First-principles data

| Compound | Space group | Case | Method | Remark | Result | observed |
|---|---|---|---|---|---|---|
| β-magnesium silicide | - | H interstitial, under the most favorable growth conditions for the defect | r2SCAN with HSE06 band edges | further charges may be stable | formation energy with the Fermi level at midgap 1.44 eV | - |
| Mg₃RhIn₃ | P6₃/mmc | Zn substituting for In, 1 in every 12 substituted | DFT-r2SCAN | - | substitutional energy 0.36 eV | - |
| CaRh₂Si₂ | I4/mmm | electrons | r2SCAN + spin-orbit coupling | The undoped crystal's own electrons and holes change the coefficient by 10 μV/K or more up to 10²¹ per cm³ at 300 K, up to 10²¹ at 600 K and up to 10²¹ at 900 K, and the second set's often at heavier doping and lower temperature too. Those values, of which some even have their sign reversed, hang on the overlap, and on giving electrons and holes the same relaxation time. HSE06 gives these bands no gap | Seebeck coefficient S at T = 300 K and doping concentration 1e+18 cm⁻³ 0 μV K⁻¹; Seebeck coefficient S at T = 300 K and doping concentration 1e+19 cm⁻³ 0 μV K⁻¹; Seebeck coefficient S at T = 300 K and doping concentration 1e+20 cm⁻³ 0 μV K⁻¹; Seebeck coefficient S at T = 300 K and doping concentration 1e+21 cm⁻³ 0 μV K⁻¹ | - |
| TiNbAl₂ | P4/mmm | Ta substituting for Nb, 1 in every 8 substituted | r2SCAN+SOC | - | average DOS within approximately ±0.4 eV of the Fermi level 0.562 states/eV per atom | - |
| C₁₀H₉Mo₂N₃O₈ | P1̄ | - | r2SCAN+rVV10 | - | C11 81.5 GPa; C12 11.3 GPa; C13 15.8 GPa; C22 21.3 GPa; C23 18.6 GPa; C33 47.4 GPa | - |
| Sc₃Ru₂Cu | P4/mmm | - | DFT-r2SCAN | - | perceptual lightness L* 74; redness (a*) -3; CIE b* -1; metric chroma C*ab 3 | - |
| Sr2Ga7Sn | P-4m2 | - | DFT-r2SCAN | metallic, and in good metals electrons carry most of the heat | B/G 2.82; longitudinal speed of sound 3.72 km s⁻¹; transverse speed of sound 1.82 km s⁻¹; average acoustic velocity 2.05 km s⁻¹; Debye characteristic temperature 217 K; κph,min 0.52 W m⁻¹ K⁻¹ | - |
| VRhIr₂ | Ama2 | - | DFT-r2SCAN | - | C11 636 GPa; C12 182 GPa; C13 182 GPa; C22 595 GPa; C23 191 GPa; C33 592 GPa | - |
| Ba₃LaBi₂O₉ | P3̄m1 | - | DFT-r2SCAN | - | visible light transmission (VLT) through a 10 nm film 77 %; bandwidth of hyperbolic dispersion 0.37 eV; absorptive part ε2 of the interband dielectric function averaged from 800 to 2500 nm 0.09 | - |
| CsSbP₂S₆(011̄2) | P3 | - | r2SCAN+rVV10 | perhaps lowered by a distortion | surface energy 0.28 J m-2 | - |
| AgInO(AsO₄) | P1̄ | - | r2SCAN+rVV10 | - | net magnetic moment μ 0.00 μB per atom | - |
| YCuZn₁₁ | C2/m | - | DFT-r2SCAN | - | position of the reflectivity dip 570 nm; reflectance R(λ_dip) 59 % | - |
| CsCl-type SmRh(111) on top of orthorhombic germanium monosulfide (100) | - | - | r2SCAN+rVV10 with HSE06 band edges | this method failed a lab check: a barrier's change between two metals on one substrate; 4f levels left out | φBn 0.45 eV; φBp 1.24 eV | - |
| Sr3AgIn | Cmcm | - | DFT-r2SCAN | - | ΔHf -0.31 eV per atom | - |
| InAlN₂ | I4̄2d | vacancy on the N sublattice | a hydrogen-like model (on r2SCAN+rVV10's band mass) | a hydrogen-like estimate | EC − ED (DD-RSH-CAM) 0.03 eV | - |
| RaMnSbF | P4/nmm | - | r2SCAN+rVV10 | - | energy above hull (E_hull) 0.0 meV atom⁻¹; E_coh 4.24 eV per atom; density ρ 6.83 g/cc; heat of formation with spin-orbit effects included -2.031 eV per atom | - |
| LiAg₃HfS₄ | P4̄3m | - | DFT-HSE06 | - | calculated energy gap 2.47 eV | - |
| SrAg₂Ge₂(001) | I4/mmm | 2 Ag termination above Ge | DFT-r2SCAN | - | E_vac − EF 3.68 eV | - |
| Ir₂InGa(110) | P4/mmm | film 10.5 angstroms in thickness | HSE12s+SOC | doubtful: it includes the strain energy of another functional's geometry | surface energy 1.78 J m-2 | - |
| Sc5Zr | P-62m | - | DFT-r2SCAN | - | site-resolved magnetic moment (Zr) 0.19 μ_B | - |
| MgPt3 | Pm-3m | - | DFT-r2SCAN | - | ΔHf -0.62 eV per atom | formation enthalpy = -178 kJ/mol (at 298 K, by solution calorimetry) |
| Tl₂Po₅ | C2/m | - | r2SCAN+rVV10 | - | mean atomic volume 37.2 Å^3/atom | - |
| CuCr2O4 | I41/amd | (001) surface, ending in half a plane of Cu over Cr2O4 | DFT-r2SCAN | - | γ_avg 1.25 J m-2; mean direction-averaged surface stress (tensile positive) 1.6 N/m | - |
| Ba₂CaNpO₆ | P2₁/c | - | DFT-r2SCAN | - | n-type DOS effective mass 8.6 m₀; effective density of states in the conduction band at 300 K 6.4e+20 per cm³; separation between the lowest conduction band and the next one of the same spin 0.00 eV; ΔE from CBM to opposite-spin CBM 0.09 eV; DOS effective mass m*_DOS (holes) 34 m₀; effective valence band density of states (300 K) 5.1e+21 per cm³ | - |